Computed values

HSE gives SrInGaO4 (strontium indium gallium oxide) [Imma, No. 74] (on the lattice of BaInGaO4) a calculated Eg^dir of 3.048 eV. AM05 gives Li2TaNbO6 (lithium tantalum niobium oxide) [Amm2, No. 38] (+1% biaxial strain in the (001) plane, other dimensions held) a calculated Eg^dir of 3.304 eV. GGA-PBEsol predicts that B4PAsSb2 [I-42m] (-1.5% biaxial strain in the (001) plane) has a calculated Eg^dir of 0.793 eV. PBE0@PBE gives Ge2ZrSnO6 [Pm] a calculated Eg^dir of 4.763 eV. evGW@r²SCAN predicts that HfSSe [P3m1] has a calculated Eg^dir of 3.039 eV. N12-SX gives In2Al2PAs3 [Cm] a calculated Eg^dir of 1.636 eV. LDA (VWN) predicts that CsRbHgO2 [I4mm] has a calculated Eg^dir of 2.017 eV. HSE predicts that NaC2S2 [C2/m, No. 12] has a calculated Eg^dir of 2.167 eV. GGA-PBEsol predicts that Hf3ZrO8 (hafnium zirconium oxide) [Cmmm, No. 65] has a calculated Eg^dir of 3.440 eV. HSE gives IrAlCl6 (iridium aluminum chloride) [C2/m, No. 12] a calculated Eg^dir of 3.709 eV. GGA-PBEsol predicts that K4HgP2 (potassium mercury phosphide) [R-3m, No. 166] (+1% biaxial strain in the (11-20) plane, other dimensions held) has a calculated Eg^dir of 0.997 eV. HSE gives B2NP [P-4m2] (+1% biaxial strain in the (001) plane) a calculated Eg^dir of 1.468 eV. HSE06+D3 predicts that C6Cl4O2 [P21/c] (+4.5% biaxial strain in the (001) plane) has a calculated Eg^dir of 2.664 eV, an elastic strain energy of 1.201 meV atom⁻¹ and an average in-plane stress (tensile positive) of 0.319 GPa. HSE predicts that NaCuC2 (sodium copper carbide) [P4/mmm, No. 123] (-1% biaxial strain in the (110) plane) has a calculated Eg^dir of 2.095 eV. MS1 predicts that C4H5NO3 [P212121, No. 19] (at 3 GPa) has a calculated Eg^dir of 4.666 eV. HSE gives Zr4N2O5 [I4cm, No. 108] (+2% biaxial strain in the (110) plane) a calculated Eg^dir of 3.787 eV. r²SCAN0 predicts that AgBSe2 [Cc, No. 9] (at 4 GPa) has a calculated Eg^dir of 2.644 eV. LAK gives HfTiO4 [P4/nmm] a calculated Eg^dir of 1.885 eV. HSE predicts that CuHg2InS4 (copper mercury indium sulfide) [Cm, No. 8] (-3.6% biaxial strain in the (100) plane) has a calculated Eg^dir of 0.605 eV. In experiments on AgGaO2 (β, Pna21), the band gap is 2.1 eV. DD-r²SCANH gives 3R-silver gallium oxide a calculated Eg^dir of 3.723 eV. B3LYP gives In4AlGa5As8Bi2 [C2, No. 5] (remark: doubtful: the k-mesh, or the interpolation on it, may be too coarse) a calculated Eg^dir of 0.308 eV. In the lab, Sb2O3 (orthorhombic, Pccn) shows an optical gap of 3.3 eV. HSE gives diantimony trioxide [P63mc, No. 186] a calculated Eg^dir of 1.671 eV. As measured, CdS0.8Te0.2 (alloy, wurtzite, P63mc) has an optical gap of 2.0 eV (film, direct allowed transition, optical transmission). GW (G0W0@r²SCAN) predicts that Cd5S4Te [P3m1, No. 156] (on the lattice of Hg5S4Te) has a calculated Eg^dir of 0.577 eV. TM gives Bi6Se4S2Te3 [Cm, No. 8] a calculated Eg^dir of 1.161 eV. HSE predicts that a (110)-oriented surface of BeSnSb2 (beryllium tin antimonide) [I-42d, No. 122] (14.9 Å film) has a calculated Eg^dir of 0.781 eV. SCAN predicts that SnSrSSe [Pmm2, No. 25] has a calculated Eg^dir of 0.527 eV. Experiment gives In0.75Ga0.25P (P63mc) a band gap of 1.6 eV (nanostructure, 10 K, photoluminescence assigned to band-to-band emission). r²SCAN0 predicts that In3GaP4 (indium gallium phosphide) [I-42m, No. 121] has a calculated Eg^dir of 2.484 eV. MS-B86bl gives Ba2PbF6 (barium lead fluoride) [Immm, No. 71] (+0.8% biaxial strain in the (010) plane) a calculated Eg^dir of 5.578 eV. GGA-PBEsol predicts that Ga2Si2O7 [C2/m, No. 12] has a calculated Eg^dir of 3.674 eV. rev-vdW-DF2 gives ScGa2Al2N5 (scandium gallium aluminum nitride) [R3m, No. 160] (-0.5% biaxial strain in the (0001) plane) a calculated Eg^dir of 2.626 eV. r²SCANh predicts that aluminum tetraoxycarbide [Cmc21, No. 36] has a calculated Eg^dir of 5.198 eV and an optical transition energy (median) of 10.57 eV. GGA-PBEsol predicts that In6AsSb5 [Pmm2, No. 25] (on the lattice of Ga6AsSb5) has a calculated Eg^dir of 0.307 eV.